| crystal | symmetry | functional | remark | result | experiment |
|---|---|---|---|---|---|
| orthorhombic MgSO₄ | Pmn2₁, #31 | DFT (PBEsol) | - | lowest optical phonon at the zone centre (negative if imaginary) 161.3 cm⁻¹; mean linear thermal expansion coefficient at 300 K 11.54 10⁻⁶/K; mean Grüneisen parameter at 300 K 1.083; heat capacity at constant pressure at 300 K 97.98 J/(mol K); entropy at 298.15 K 91.26 J/(mol K) | MgSO4 (Cmcm): linear thermal expansion coefficient 12.5 10⁻⁶/K (300 K, neutron powder diffraction); MgSO4 (orthorhombic): standard entropy 91.6 J/(mol K) (298 K); MgSO4 (phase not stated): heat capacity 96.2 J/(mol K) (298 K) |
| TaNi2Al5 | I4/mmm | r2SCAN meta-GGA | - | energy above hull 48 meV/atom; cohesive energy 4.90 eV/atom; states at Fermi level 0.29 per eV per atom; unenhanced Sommerfeld coefficient 5.44 mJ/(mol K²); density 6.55 g/cm³; formation energy with spin-orbit coupling -0.496 eV/atom | - |
| triclinic Ni₇PdSi₈ | P1̄, #2 | r2SCAN, harmonic | - | vibrational entropy at 298 K by r2SCAN 378 J/(mol K); highest phonon at Γ without the LO shift by r2SCAN 419 cm⁻¹; most imaginary phonon (negative, or 0 if there is none) by r2SCAN 0 cm⁻¹; lowest optical phonon at Γ (negative if imaginary) by r2SCAN 109 cm⁻¹; mean phonon frequency by r2SCAN 254 cm⁻¹; zero-point energy by r2SCAN 47.2 meV per atom | - |
| cubic HfMn₄Zn | F4̄3m, #216 | r2SCAN meta-GGA | - | energy above hull 131 meV/atom; cohesive energy 3.47 eV/atom; states at Fermi level 0.55 per eV per atom; unenhanced Sommerfeld coefficient 7.68 mJ/(mol K²); density 8.73 g/cm³; formation energy with spin-orbit coupling -0.013 eV/atom | - |
| monoclinic Ca₂AgAu | P2₁/m, #11 | r2SCAN meta-GGA | - | energy above hull 0.0 meV/atom; cohesive energy 3.20 eV/atom; states at Fermi level 0.62 per eV per atom; unenhanced Sommerfeld coefficient 5.84 mJ/(mol K²); density 6.18 g/cm³; formation energy with spin-orbit coupling -0.590 eV/atom | - |
| orthorhombic ScPtNiCu | Pmmm, #47 | PBEsol+DMFT | - | electronic heat capacity coefficient γ 2.500 mJ/(mol K²) | - |
| amorphous Co79Fe11Y10 | - | r2SCAN meta-GGA | a learned potential made the glass | vibrational entropy at 300 K 3.79 k_B per atom; zero-point energy 33.9 meV/atom | - |
| monoclinic Y₂RuGeSi | C2/m, #12 | r2SCAN meta-GGA | - | energy above hull 25 meV/atom; cohesive energy 5.56 eV/atom; states at Fermi level 0.47 per eV per atom; unenhanced Sommerfeld coefficient 5.55 mJ/(mol K²); density 6.26 g/cm³ | - |
| cubic CrCu₃Te₄ | P4̄3m, #215 | PBEsol+DMFT | - | electronic heat capacity coefficient γ 68.632 mJ/(mol K²) | - |
| trigonal Ti₄Sn₂CN | P3̄m1, #164 | r2SCAN meta-GGA | - | energy above hull 5 meV/atom; cohesive energy 5.69 eV/atom; states at Fermi level 0.58 per eV per atom; unenhanced Sommerfeld coefficient 10.88 mJ/(mol K²); density 6.44 g/cm³; formation energy with spin-orbit coupling -0.980 eV/atom | - |
| ScAuSi | Pnma | r2SCAN meta-GGA | - | energy above hull 17 meV/atom; cohesive energy 4.83 eV/atom; states at Fermi level 0.18 per eV per atom; unenhanced Sommerfeld coefficient 1.26 mJ/(mol K²); density 8.60 g/cm³; formation energy with spin-orbit coupling -0.813 eV/atom | - |
| Ca3Ga2Ge3 | Cmcm | r2SCAN meta-GGA | - | energy above hull 87 meV/atom; cohesive energy 3.51 eV/atom; states at Fermi level 0.37 per eV per atom; unenhanced Sommerfeld coefficient 7.04 mJ/(mol K²); density 4.31 g/cm³ | - |
| Sr2Pd3PtZn4 | P-4m2 | r2SCAN meta-GGA | - | energy above hull 34 meV/atom; cohesive energy 3.38 eV/atom; states at Fermi level 0.25 per eV per atom; unenhanced Sommerfeld coefficient 5.8 mJ/(mol K²); density 8.06 g/cm³; formation energy with spin-orbit coupling -0.618 eV/atom | - |
| tetragonal CaAg₃Au | I4mm, #107 | r2SCAN meta-GGA | - | energy above hull 79 meV/atom; cohesive energy 3.09 eV/atom; states at Fermi level 0.39 per eV per atom; unenhanced Sommerfeld coefficient 4.65 mJ/(mol K²); density 8.67 g/cm³; formation energy with spin-orbit coupling -0.271 eV/atom | - |
| trigonal Rb₂PdC₂ | P3̄m1, #164 | r2SCAN meta-GGA | - | vibrational entropy (50 K) 39.5 J/(mol K); vibrational entropy (100 K) 83.5 J/(mol K); vibrational entropy (200 K) 143.0 J/(mol K); vibrational entropy (298 K) 183.5 J/(mol K); vibrational entropy (600 K) 260.5 J/(mol K); vibrational entropy (1000 K) 321.0 J/(mol K) | - |
| trigonal ScAgAu₂Zn₂ | P3̄m1, #164 | r2SCAN meta-GGA | - | energy above hull 21 meV/atom; cohesive energy 3.22 eV/atom; states at Fermi level 0.40 per eV per atom; unenhanced Sommerfeld coefficient 5.58 mJ/(mol K²); density 10.95 g/cm³; formation energy with spin-orbit coupling -0.457 eV/atom | - |
| α-ThSiO₄ | - | r2SCAN meta-GGA | - | vibrational entropy (50 K) 6.6 J/(mol K); vibrational entropy (100 K) 26.4 J/(mol K); vibrational entropy (200 K) 69.6 J/(mol K); vibrational entropy (298 K) 106.8 J/(mol K); vibrational entropy (600 K) 191.4 J/(mol K); vibrational entropy (1000 K) 262.2 J/(mol K) | - |
| Pd2Al13 | P-1 | r2SCAN meta-GGA | - | energy above hull 56 meV/atom; cohesive energy 3.87 eV/atom; states at Fermi level 0.33 per eV per atom; unenhanced Sommerfeld coefficient 11.9 mJ/(mol K²); density 4.02 g/cm³ | - |
| rhombohedral Zr₃Nb₃N₄ | R32, #155 | PBEsol+DMFT | - | electronic heat capacity coefficient γ 17.58 mJ/(mol K²) | - |
| trigonal Zr₂TiC₃ | P3̄m1, #164 | r2SCAN, quasi-harmonic to first order, at constant pressure, with the electrons' part, if any | - | heat capacity at constant pressure at 300 K by r2SCAN 112.8 J/(mol K) | - |
| tetragonal TaRhIr₂ | P4/mmm, #123 | DFT (PBEsol) | - | lowest optical phonon at the zone centre (negative if imaginary) 128.5 cm⁻¹; mean linear thermal expansion coefficient at 300 K 6.181 10⁻⁶/K; mean Grüneisen parameter at 300 K 2.278; heat capacity at constant pressure at 300 K 97.28 J/(mol K); entropy at 298.15 K 133.88 J/(mol K) | - |
| antipolar orthorhombic ZrO₂ | - | first-order quasi-harmonic phonons in HSE06 (with r2SCAN's k-mesh correction) | - | mean linear thermal expansion at 300 K by HSE06 5.5 10⁻⁶/K; mean linear thermal expansion from 300 to 1000 K by HSE06 6.7 10⁻⁶/K; mean Grüneisen parameter at 300 K by HSE06 1.37; thermal pressure coefficient at 300 K by HSE06 3.62 MPa/K; Reuss bulk modulus at 300 K by HSE06 216.8 GPa; heat capacity at constant pressure at 300 K by HSE06 56.7 J/(mol K) | bulk modulus 220 GPa (high-pressure orthorhombic-I, powder, isothermal, zero-pressure value from 10-25 GPa data, derivative assumed 5, static compression); ZrO2 (baddeleyite, P21/c): heat capacity 56.23 J/(mol K) (298 K); ZrO2 (phase not stated): linear thermal expansion coefficient 10 10⁻⁶/K (technical ceramic) |
| tetragonal Ni₅Ga₂Sb | I4/mmm, #139 | r2SCAN meta-GGA | - | energy above hull 93 meV/atom; cohesive energy 4.16 eV/atom; states at Fermi level 0.46 per eV per atom; unenhanced Sommerfeld coefficient 8.72 mJ/(mol K²); density 9.37 g/cm³; formation energy with spin-orbit coupling -0.225 eV/atom | - |
| Hf2MoNi | P4/mmm | r2SCAN meta-GGA | - | energy above hull 80 meV/atom; cohesive energy 6.00 eV/atom; states at Fermi level 0.79 per eV per atom; unenhanced Sommerfeld coefficient 7.40 mJ/(mol K²); density 12.48 g/cm³; formation energy with spin-orbit coupling -0.250 eV/atom | - |